Q: What does r2SCAN give for YbZnSn (P6₃mc)?
A: The energy above the hull (EAH) is 0.0 meV/atom, the energy of cohesion is 2.86 eV per atom, the electronic DOS g(EF) is 0.30 per eV per atom, the band value of the electronic specific heat coefficient is 2.10 mJ/(mol K²), the crystal density is 8.69 g/cm^3 and the ΔHf (incl. SOC) is -0.606 eV per atom.

Task: estimate the PBEsol+DMFT result for TiV₃W₈ (P4̄m2).
Answer: γ 45.65 mJ/(mol K²)

Task: estimate the PBEsol+DMFT result for Ta₅NbC₄ (P4/m).
Answer: γ 10.94 mJ/(mol K²)

Q: What does r2SCAN give for RbSbO₂ (C2/c)?
A: The lowest optical-branch frequency at the BZ center (negative for an imaginary mode) is 58.93 cm-1, the average linear CTE at 300 K is 29.25 ×10⁻⁶ K⁻¹, the macroscopic Grüneisen parameter at 300 K is 1.117, the isobaric heat capacity Cp at T = 300 K is 87.04 J/(mol K) and the entropy at 298.15 K is 123.28 J/(mol K).

Q: What does r2SCAN give for ZrTi2 (Cmcm)?
A: The energy above the hull (EAH) is 50 meV/atom, the energy of cohesion is 4.97 eV per atom, the electronic DOS g(EF) is 1.13 per eV per atom, the band value of the electronic specific heat coefficient is 7.98 mJ/(mol K²) and the crystal density is 5.35 g/cm^3.

Q: What does r2SCAN give for Ba8AgAu2N (Cmmm)?
A: The energy above the hull (EAH) is 59 meV/atom, the energy of cohesion is 2.99 eV per atom, the electronic DOS g(EF) is 0.87 per eV per atom, the band value of the electronic specific heat coefficient is 24.5 mJ/(mol K²), the crystal density is 5.01 g/cm^3 and the ΔHf (incl. SOC) is -0.416 eV per atom.

Q: What does r2SCAN give for VNi₄Ga₃ (P4/mmm)?
A: The energy above the hull (EAH) is 56 meV/atom, the energy of cohesion is 4.28 eV per atom, the electronic DOS g(EF) is 0.53 per eV per atom, the band value of the electronic specific heat coefficient is 9.92 mJ/(mol K²) and the crystal density is 8.58 g/cm^3.

Q: What does PBEsol+DMFT give for PdSn2 (Fm-3m)?
A: The γ is 2.778 mJ/(mol K²).
Experimentally, PdSn2 (I41/acd) has a Sommerfeld coefficient of 5.13 mJ/(mol K²) (at low temperatures, from the heat capacity, on a single crystal).

Q: What does PBEsol+DMFT give for BaSr₂RhO₅ (Immm)?
A: The γ is 11.043 mJ/(mol K²).

Task: estimate the r2SCAN result for Hf₃V₈Mo (P3m1).
Answer: energy above the hull (EAH) 52 meV/atom, energy of cohesion 5.17 eV per atom, electronic DOS g(EF) 1.54 per eV per atom, band value of the electronic specific heat coefficient 43.4 mJ/(mol K²), crystal density 9.24 g/cm^3 and ΔHf (incl. SOC) 0.002 eV per atom

Task: estimate the r2SCAN+rVV10 result for NbMoSe4 (P-6m2).
Answer: energy above the hull (EAH) 17 meV/atom, energy of cohesion 4.79 eV per atom, electronic DOS g(EF) 0.12 per eV per atom, band value of the electronic specific heat coefficient 1.68 mJ/(mol K²) and crystal density 6.51 g/cm^3

Task: estimate the r2SCAN result for Sc₅Zr₅Ga₆ (Amm2).
Answer: energy above the hull (EAH) 16 meV/atom, energy of cohesion 4.68 eV per atom, electronic DOS g(EF) 0.73 per eV per atom, band value of the electronic specific heat coefficient 27.5 mJ/(mol K²) and crystal density 5.58 g/cm^3

Q: What does r2SCAN give for Ag₃SeO₃F₃ (R3)?
A: The energy above the hull (EAH) is 86 meV/atom, the energy of cohesion is 3.09 eV per atom, the electronic DOS g(EF) is 0.05 per eV per atom, the band value of the electronic specific heat coefficient is 1.1 mJ/(mol K²) and the crystal density is 6.37 g/cm^3.

Task: estimate the r2SCAN result for CaRhIn₆ (P4/mmm).
Answer: energy above the hull (EAH) 55 meV/atom, energy of cohesion 3.10 eV per atom, electronic DOS g(EF) 0.31 per eV per atom, band value of the electronic specific heat coefficient 5.76 mJ/(mol K²) and crystal density 6.92 g/cm^3

Q: What does r2SCAN give for SrPtSbO₆ (P312)?
A: The constant-volume heat capacity at 50 K is 34.2 J/(mol K), the constant-volume heat capacity at 100 K is 77.4 J/(mol K), the constant-volume heat capacity at 200 K is 137.7 J/(mol K), the constant-volume heat capacity at 298 K is 172.8 J/(mol K), the constant-volume heat capacity at 600 K is 208.8 J/(mol K) and the constant-volume heat capacity at 1000 K is 218.7 J/(mol K).

Task: estimate the r2SCAN result for MgNi₂Si₂ (I4/mmm).
Answer: energy above the hull (EAH) 52 meV/atom, energy of cohesion 4.47 eV per atom, electronic DOS g(EF) 0.47 per eV per atom, band value of the electronic specific heat coefficient 5.55 mJ/(mol K²) and crystal density 4.75 g/cm^3

Task: estimate the PBEsol+DMFT result for MgZrNi₄ (F4̄3m).
Answer: γ 8.874 mJ/(mol K²)

Q: What does r2SCAN give for Sc₂HfAs₂ (P4/mbm)?
A: The energy above the hull (EAH) is 105 meV/atom, the energy of cohesion is 5.20 eV per atom, the electronic DOS g(EF) is 0.45 per eV per atom, the band value of the electronic specific heat coefficient is 5.30 mJ/(mol K²), the crystal density is 7.18 g/cm^3 and the ΔHf (incl. SOC) is -1.170 eV per atom.

Task: estimate the r2SCAN result for LaCuPH (P4/nmm).
Answer: energy above the hull (EAH) 0.0 meV/atom, energy of cohesion 4.36 eV per atom, electronic DOS g(EF) 0.05 per eV per atom, band value of the electronic specific heat coefficient 0.48 mJ/(mol K²) and crystal density 6.12 g/cm^3

Q: What does r2SCAN give for Sr2LaSbO6 (P21/c)?
A: The 50 K vibrational entropy is 21 J/(mol K), the 100 K vibrational entropy is 71 J/(mol K), the 200 K vibrational entropy is 167 J/(mol K), the 298 K vibrational entropy is 243 J/(mol K), the 600 K vibrational entropy is 399 J/(mol K) and the 1000 K vibrational entropy is 522 J/(mol K).

Task: estimate the r2SCAN, harmonic, at constant volume result for Ti2AlN (P63/mmc).
Answer: constant-volume heat capacity at 298 K (r2SCAN, harmonic approximation) 78.4 J/(mol K)

Q: What does r2SCAN+rVV10 give for a-Ga–Sn–Zn–O (16.4 at.% Ga, 15.3 at.% Sn, 6.5 at.% Zn and 61.8 at.% O) (remark: a learned potential made the glass)?
A: The phonon entropy at 300 K is 2.39 k_B per atom and the energy of zero-point motion is 68.4 meV/atom.

Task: estimate the PBEsol+DMFT result for YCoC (P4₂/mmc).
Answer: γ 21.627 mJ/(mol K²)
Measurements on it find a Sommerfeld coefficient of 14.01 mJ/(mol K²).

Task: estimate the r2SCAN result for Mg₂Rh₅ZnB₂ (P4/mbm).
Answer: energy above the hull (EAH) 0.0 meV/atom, energy of cohesion 5.08 eV per atom, electronic DOS g(EF) 0.30 per eV per atom, band value of the electronic specific heat coefficient 7.0 mJ/(mol K²) and crystal density 8.53 g/cm^3